Values from experiment

| formula | unit cell volume, lab-measured |
|---|---|
| Ho2Ge2O7 (cubic pyrochlore, Fd-3m, Z = 8, powder XRD) | 969.5 Å³, or 11.02 Å³ per atom |
| P2S2O3 (I-4c2, Z = 8, diffraction) | 1131 Å³, or 20.20 Å³ per atom |